Within r²SCAN, Y6RuRh5 (Cmmm) is found to have an average volume per atom of 19.9 Å^3/atom.
When Al2O3 (R-3c) is measured, the volume is 8.50 Å³/atom (diffraction). Al2O3 (Pbcn) was studied in HSE, where its average volume per atom equals 8.3 Å^3/atom.